When zirconium titanium nitride (ZrTiN2) [P-6m2] is calculated with PET-OMAD-S (machine-learned potential), the entropy S at T = 298.15 K is 65.16 J/(mol K).
We ran r2SCAN+rVV10 on amorphous Ta0.73Hf0.19La0.08O2.325 (remark: a learned potential made the glass) and found that its phonon entropy at 300 K is 2.53 k_B per atom and its zero-point energy is 69.8 meV per atom.
When lithium zinc phosphide (Li4ZnP2) [Cc] is calculated with r2SCAN+rVV10, quasi-harmonic to first order, at constant pressure, with the electrons' part, if any, the heat capacity at constant pressure at 300 K (r2SCAN) is 153.3 J/(mol K).
We ran DFT-r2SCAN on Zr3Ti2Sn3 intermetallic [P63/mcm] and found that its E above hull is 0.0 meV per atom, its cohesive energy is 5.12 eV/atom, its DOS at EF is 0.54 per eV per atom, its bare Sommerfeld coefficient is 10.24 mJ/(mol K²), its D_calc is 7.18 g/cm3 and its formation energy E_f calculated with spin–orbit coupling (SOC) is -0.591 eV/atom.
When TiMo2B2 [P4/mbm] is calculated with DFT-r2SCAN, the E above hull is 5 meV per atom, the cohesive energy is 6.35 eV/atom, the DOS at EF is 0.21 per eV per atom, the bare Sommerfeld coefficient is 2.55 mJ/(mol K²) and the D_calc is 7.72 g/cm3.
We ran r2SCAN+rVV10 on CdI2-type zirconium ditelluride (ZrTe2) and found that its CV at 50 K is 35.4 J/(mol K), its CV at 100 K is 59.4 J/(mol K), its CV at 200 K is 70.2 J/(mol K), its CV at 298 K is 72.6 J/(mol K), its CV at 600 K is 74.4 J/(mol K) and its CV at 1000 K is 74.7 J/(mol K). Measurements on it find a heat capacity of 74.1 J/(mol K) (298.15 K, low-temperature calorimetry).
We ran PBEsol+DMFT on silver nickel iodide (AgNiI4) [C2] (strained +1.5% in shear between [010] and [100]) and found that its electronic specific-heat coefficient γ is 24.414 mJ/(mol K²).
We ran r2SCAN+rVV10 on barium bismuth nitride (Ba7Bi3N2) [Cmmm] and found that its E above hull is 98 meV per atom, its cohesive energy is 3.74 eV/atom, its DOS at EF is 0.34 per eV per atom, its bare Sommerfeld coefficient is 9.7 mJ/(mol K²), its D_calc is 6.50 g/cm3 and its formation energy E_f calculated with spin–orbit coupling (SOC) is -0.999 eV/atom.
When CeYb(PO4)2 [C2] is calculated with r2SCAN+U, the E above hull is 34 meV per atom, the DOS at EF is 0.82 per eV per atom, the bare Sommerfeld coefficient is 23.2 mJ/(mol K²) and the D_calc is 5.58 g/cm3.
When Sc2Zn4Al3 intermetallic [Cmce] is calculated with DFT-r2SCAN, the E above hull is 81 meV per atom, the cohesive energy is 3.06 eV/atom, the DOS at EF is 0.59 per eV per atom, the bare Sommerfeld coefficient is 12.51 mJ/(mol K²) and the D_calc is 4.74 g/cm3.
When Ni3Al(s) is calculated with DFT-r2SCAN, the volume change relative to the constituent elements is -7.63 %, the ΔHf is -163.80 kJ/mol, the energy relative to the lowest-energy decomposition products is -19.92 kJ/mol, the Young's modulus E is 261.300 GPa, the bulk modulus (K) is 202.4 GPa and the shear modulus of elasticity is 101.700 GPa.
When FeCo4Ni8 intermetallic [C2/m] is calculated with DFT-r2SCAN, the E above hull is 35 meV per atom, the cohesive energy is 4.70 eV/atom, the DOS at EF is 0.82 per eV per atom, the bare Sommerfeld coefficient is 25.2 mJ/(mol K²) and the D_calc is 9.11 g/cm3.
We ran DFT-r2SCAN on copper cobalt telluride (CuCoTe6) [R-3] and found that its E above hull is 142 meV per atom, its cohesive energy is 2.72 eV/atom, its DOS at EF is 0.54 per eV per atom, its bare Sommerfeld coefficient is 10.08 mJ/(mol K²), its D_calc is 7.45 g/cm3 and its formation energy E_f calculated with spin–orbit coupling (SOC) is 0.053 eV/atom.
When VPt intermetallic [Pm-3m] is calculated with PBEsol+DMFT, the electronic specific-heat coefficient γ is 30.42 mJ/(mol K²).
When A15 Mo3Ga is calculated with DFT-PBEsol, the minimum optical phonon frequency ω_min at the Γ point (imaginary modes negative) is 143.5 cm-1, the coefficient of linear expansion at 300 K averaged over the three principal axes is 6.223 ×10⁻⁶ K⁻¹, the mean Gruneisen parameter ⟨γ⟩ (300 K) is 1.788, the heat capacity at constant pressure (300 K) is 94.20 J/(mol K) and the entropy S at T = 298.15 K is 112.36 J/(mol K).
When MgGa6Al5Nb3O24 [Cm] is calculated with r2SCAN, harmonic, at constant volume, the isochoric heat capacity at 298 K from r2SCAN harmonic lattice dynamics is 686 J/(mol K).
When palladium copper antimonide (Pd4Cu3Sb2) [C2/m] is calculated with DFT-r2SCAN, the E above hull is 64 meV per atom, the cohesive energy is 3.92 eV/atom, the DOS at EF is 0.39 per eV per atom, the bare Sommerfeld coefficient is 8.28 mJ/(mol K²), the D_calc is 10.43 g/cm3 and the formation energy E_f calculated with spin–orbit coupling (SOC) is -0.227 eV/atom.
When tin telluride (SnTe3) [P4/nmm] is calculated with r2SCAN+rVV10, the E above hull is 55 meV per atom, the cohesive energy is 2.84 eV/atom, the DOS at EF is 0.45 per eV per atom, the bare Sommerfeld coefficient is 4.20 mJ/(mol K²), the D_calc is 6.58 g/cm3 and the formation energy E_f calculated with spin–orbit coupling (SOC) is -0.091 eV/atom.
We ran DFT-r2SCAN on manganese cobalt arsenide (Mn3CoAs4) [P2/m] and found that its E above hull is 33 meV per atom, its cohesive energy is 3.60 eV/atom, its DOS at EF is 0.34 per eV per atom, its bare Sommerfeld coefficient is 6.40 mJ/(mol K²) and its D_calc is 6.57 g/cm3.
When AuIn2 [Fm-3m] is calculated with DFT-r2SCAN, the E above hull is 0.0 meV per atom, the cohesive energy is 3.05 eV/atom, the DOS at EF is 0.33 per eV per atom, the bare Sommerfeld coefficient is 2.31 mJ/(mol K²), the D_calc is 9.99 g/cm3 and the formation energy E_f calculated with spin–orbit coupling (SOC) is -0.330 eV/atom. Experiment gives it a Sommerfeld coefficient of 3.15 mJ/(mol K²), a density of 10.3 g/cm³ and a formation enthalpy of -18 kcal/mol (298.15 K).
We ran first-order quasi-harmonic phonons in HSE06 (with r2SCAN's k-mesh correction) on Tm2BeB3C2 [Pmc21] and found that its orientationally averaged CLTE at T = 300 K calculated with HSE06 is 6.4 ×10⁻⁶ K⁻¹, its HSE06 average coefficient of linear thermal expansion between 300 and 1000 K is 8.2 ×10⁻⁶ K⁻¹, its HSE06 Grüneisen parameter γ at 300 K is 1.28, its (∂P/∂T)_V at 300 K (HSE06) is 3.19 MPa/K, its Reuss bulk modulus BR at 300 K (HSE06) is 163.8 GPa and its Cp(300 K) from HSE06 is 128.8 J/(mol K).
When MnFe4Ir15 intermetallic [P4/mmm] is calculated with DFT-r2SCAN, the E above hull is 26 meV per atom, the cohesive energy is 6.55 eV/atom, the DOS at EF is 0.78 per eV per atom, the bare Sommerfeld coefficient is 37.0 mJ/(mol K²), the D_calc is 19.01 g/cm3 and the formation energy E_f calculated with spin–orbit coupling (SOC) is -0.125 eV/atom.
When GaSiTe4 [I-4] is calculated with r2SCAN+rVV10, the E above hull is 85 meV per atom, the cohesive energy is 3.10 eV/atom, the DOS at EF is 0.96 per eV per atom, the bare Sommerfeld coefficient is 13.56 mJ/(mol K²), the D_calc is 5.37 g/cm3 and the formation energy E_f calculated with spin–orbit coupling (SOC) is -0.129 eV/atom.
When beryllium telluride (BeTe) [R-3m] is calculated with r2SCAN+rVV10, the CV at 50 K is 14.0 J/(mol K), the CV at 100 K is 23.6 J/(mol K), the CV at 200 K is 36.4 J/(mol K), the CV at 298 K is 42.4 J/(mol K), the CV at 600 K is 47.8 J/(mol K) and the CV at 1000 K is 49.0 J/(mol K).
We ran PBEsol+DMFT on Nb2C [P-3m1] and found that its electronic specific-heat coefficient γ is 2.889 mJ/(mol K²). In experiments on NbC0.5 (alloy, orthorhombic), the Sommerfeld coefficient is 0.839 mJ/(mol K²).
We ran DFT-r2SCAN on Sr2CuAgN [P4/mmm] and found that its E above hull is 104 meV per atom, its cohesive energy is 3.38 eV/atom, its DOS at EF is 0.38 per eV per atom, its bare Sommerfeld coefficient is 4.45 mJ/(mol K²) and its D_calc is 5.51 g/cm3.
We ran DFT-r2SCAN on TiRhIr4 intermetallic [Cmmm] and found that its E above hull is 57 meV per atom, its cohesive energy is 6.91 eV/atom, its DOS at EF is 0.87 per eV per atom, its bare Sommerfeld coefficient is 12.24 mJ/(mol K²), its D_calc is 17.9 g/cm3 and its formation energy E_f calculated with spin–orbit coupling (SOC) is -0.477 eV/atom.
We ran PBEsol+DMFT on zirconium cobalt nickel silicide (ZrCoNiSi2) [I-4m2] (+2% axial strain along [001] at fixed cross-section) and found that its electronic specific-heat coefficient γ is 18.250 mJ/(mol K²).
We ran DFT-r2SCAN on Pt3Zn4 intermetallic [R-3m] and found that its E above hull is 64 meV per atom, its cohesive energy is 3.79 eV/atom, its DOS at EF is 0.33 per eV per atom, its bare Sommerfeld coefficient is 5.39 mJ/(mol K²), its D_calc is 13.09 g/cm3 and its formation energy E_f calculated with spin–orbit coupling (SOC) is -0.490 eV/atom.
We ran DFT-r2SCAN on sodium cerium indium sulfide (Na2CeInS4) [P2/m] and found that its E above hull is 46 meV per atom, its cohesive energy is 4.10 eV/atom, its DOS at EF is 0.25 per eV per atom, its bare Sommerfeld coefficient is 4.72 mJ/(mol K²) and its D_calc is 3.88 g/cm3.
When LaHf2CoIr intermetallic [Cmcm] is calculated with PBEsol+DMFT, the electronic specific-heat coefficient γ is 11.385 mJ/(mol K²).
We ran r2SCAN+rVV10 on palladium vanadium selenide (PdVSe5) [Cmcm] and found that its E above hull is 69 meV per atom, its cohesive energy is 3.71 eV/atom, its DOS at EF is 0.24 per eV per atom, its bare Sommerfeld coefficient is 3.92 mJ/(mol K²) and its D_calc is 6.18 g/cm3.